We ran DFT-r2SCAN on B$_{2}$Be$_{3}$O$_{6}$ (space group P31m) and found that its modulus of elasticity in shear is 166 GPa and its elastic modulus is 397 GPa.
We ran r2SCAN+rVV10 on F$_{4}$KY (space group P4/mmm) and found that its net magnetic moment μ is 0.00 Bohr magnetons per atom.
We ran DFT-r2SCAN on HfN$_{2}$W (space group P$\bar{6}$m2) (lattice parameters set to WMoN$_{2}$ values) (remark: doubtful) and found that its room-temperature resistivity is 25.4 uOhm cm.
We ran DFT-r2SCAN on NaOCN (space group R3m) and found that its ΔE$_{f}$ is -1.05 eV per atom. In the lab, it shows a formation enthalpy of -405 kJ/mol (298.15 K, critically evaluated thermochemical data).
When CuPdZn$_{2}$ (space group Fm$\bar{3}$m) (wavelength: 633, thickness: 10) is calculated with DFT-PBEsol, the yellowness (b*) is 31, the C* (CIE L*C*h) is 31, the flat-surface absorptance averaged over the solar spectrum is 18 %, the visible light transmittance of a film 10 nm thick is 63 %, the hyperbolic bandwidth is 0.00 eV and the difference in reflectivity between polarization directions at a wavelength of 633 nm is 0 points.
We ran DFT-r2SCAN on SrMn4Bi5 (space group P63/mmc) (remark: the magnetic order is undecided) and found that its site magnetic moment (max.) is 4.15 μB, its J$_{s}$ is 0.67 T, its Fermi-level spin polarization magnitude is 55 % and its energy by which FM order is favored over the best competing order is 3 meV per magnetic atom.
When hcp Re (space group P63/mmc) (+2.4% biaxial strain in the (0001) plane, other dimensions held) is calculated with DFT-PBEsol, the softest optical mode frequency at q = 0 (negative if unstable) is 66.17 cm^-1, the phonon contribution to the basal-plane electrical resistivity at 300 K is 23.98 uOhm cm, the phonon resistivity ρ$_{ph}$ parallel to c at T = 300 K is 16.66 uOhm cm, the λ is 0.936 and the 300 K electron mean free path is 3.440 nm. In the lab, unstrained Re (P63/mmc) shows a resistivity of 17.5 μΩ cm (single crystal, in the basal plane, 275 K) and an electron–phonon coupling constant of 0.46 (by McMillan's formula). In the lab, unstrained Re (hcp, P63/mmc) shows a resistivity of 17.63 μΩ cm (single crystal, along c, 300 K).
When C$_{4}$Gd (space group P2$_{1}$/c) is calculated with DFT-r2SCAN, the site magnetic moment (max.) is 6.91 μB, the J$_{s}$ is 0.00 T, the Fermi-level spin polarization magnitude is 0.0 % and the energy by which FM order is favored over the best competing order is -24 meV per magnetic atom.
When AuNi$_{5}$Zn$_{6}$ (space group Pmmm) (ε_[100] = -0.5%, uniaxial) is calculated with DFT-PBEsol, the DOS within ~0.4 eV of E$_{F}$ is 0.346 states/eV per atom, the energy relative to the unstrained structure is 0.148 meV/atom and the axial stress under uniaxial loading (tensile positive) is -0.422 GPa.
We ran r2SCAN+U on F$_{12}$Mn$_{2}$Sn (space group R$\bar{3}$) and found that its energy required to liberate one F$_{2}$ molecule is 2.15 eV per molecule and its first-step weight loss due to F$_{2}$ release is 8.3 %.
When ClNiO$_{3}$Sr$_{2}$ (space group P4/nmm) is calculated with r2SCAN+U, the theoretical density is 4.89 g/cm^3, the energy relative to competing phases is 16 meV/atom and the Fermi-level density of states is 0.19 per eV per atom.
We ran DFT-r2SCAN on Al$_{3}$N$_{2}$P (space group P3m1) and found that its softest optical mode frequency at q = 0 (negative if unstable) is 128.6 cm^-1.
We ran r2SCAN, of the electrons alone, at long wavelengths on BiErO$_{3}$ (space group R3c) and found that its refractive index is 2.218 and its double refraction is 0.034.
We ran DFT-r2SCAN on Bi$_{2}$GaO$_{6}$ (space group P4$_{2}$/mnm) and found that its net magnetic moment μ is 0.00 Bohr magnetons per atom.
We ran DFT-r2SCAN on O$_{4}$Pd$_{2}$Sc (space group I4$_{1}$/a) and found that its cell volume per atom is 10.8 Å3/atom.
We ran DFT-r2SCAN on hcp Ag (space group P63/mmc) (at 1.5 GPa) and found that its phonon contribution to the basal-plane electrical resistivity at 300 K is 1.804 uOhm cm, its phonon resistivity ρ$_{ph}$ parallel to c at T = 300 K is 1.837 uOhm cm, its λ is 0.141 and its 300 K electron mean free path is 48.11 nm. Experimentally, Ag (Fm-3m) at ambient pressure has a resistivity of 1.59 μΩ cm (DC) and an electron–phonon coupling constant of 0.1 (empirical, from tunnelling, Tc and specific heat). Experimentally, Ag (fcc, Fm-3m) at ambient pressure has a resistivity of 1.6 μΩ cm (293 K).
When WZ AlAs is calculated with GW (G0W0 from PBE), the calculated bandgap is 2.39 eV. In experiments on AlAs (F-43m), the band gap is 2.2 eV (0 K).
We ran DFT (LDA) on As$_{2}$BGa (space group P$\bar{4}$m2) and found that its cell volume per atom is 17.5 Å3/atom.
When a 2D slab of CaO$_{4}$Sn$_{3}$ is calculated with rVV10 (remark: doubtful), the electron affinity (EA) is 3.55 eV.
When hcp Sn is calculated with DFT-r2SCAN, the DOS within ~0.2 eV of E$_{F}$ is 0.495 states/eV per atom, the Fermi-surface average of v$_{F}$ is 13.05 10⁵ m/s and the energy relative to the diamond cubic phase is 243.4 meV/atom.
When ordered InP$_{0.5}$As$_{0.5}$ (space group R$\bar{3}$m) is calculated with DFT-r2SCAN, the Θ$_{D}$ (elastic) is 282.5 K.
When BeCuLiS$_{2}$ (space group C2/m) is calculated with r2SCANh, the calculated bandgap is 2.66 eV.
When Ba$_{4}$Rb$_{2}$S$_{5}$ (space group P$\bar{3}$m1) is calculated with r2SCAN+rVV10, the theoretical density is 3.97 g/cm^3, the energy relative to competing phases is 54 meV/atom and the cohesive energy (E$_{coh}$) is 4.42 eV per atom.
When Cu$_{3}$S$_{3}$Sc (space group R$\bar{3}$) is calculated with DFT-r2SCAN, the ΔE$_{f}$ is -0.94 eV per atom.
When Ca$_{5}$Ga$_{3}$ (space group I4/mcm) is calculated with PBEsol, Reuss's bound at 300 K, the PBEsol Reuss bulk modulus K$_{R}$ at 300 K is 30.8 GPa.
We ran G0W0 from r2SCAN, before the exciton on Si3Cl4F4 (space group P1) and found that its calculated G0W0 band gap without excitonic effects is 4.25 eV.
We ran DFT-r2SCAN on La2Ag2O5 (space group Pbam) and found that its ΔE$_{f}$ is -2.03 eV per atom.
We ran DFT-PBE on Ge$_{2}$Hg$_{3}$K$_{2}$S$_{8}$ (space group C2) and found that its cell volume per atom is 28.1 Å3/atom. As measured, Ge2Hg3K2S8 (C2) has a volume of 25.76 Å³/atom (293 K, diffraction).
We ran r2SCAN+rVV10 on β-AlPt and found that its calculated bandgap is 0.00 eV. As measured, AlPt (P213) has a band gap of 0 eV (a metal, no gap).
We ran r2SCAN+rVV10 on AuCrS2 (space group R-3m) and found that its site magnetic moment (max.) is 2.72 μB, its J$_{s}$ is 0.00 T and its energy by which FM order is favored over the best competing order is -6 meV per magnetic atom.
When KCuZnS2 (space group I-4m2) is calculated with r2SCAN+rVV10, the net magnetic moment μ is 0.00 Bohr magnetons per atom.
When BBeFO$_{2}$ (space group P2$_{1}$) is calculated with DFT-r2SCAN, the theoretical density is 2.75 g/cm^3, the energy relative to competing phases is 31 meV/atom and the cohesive energy (E$_{coh}$) is 6.23 eV per atom.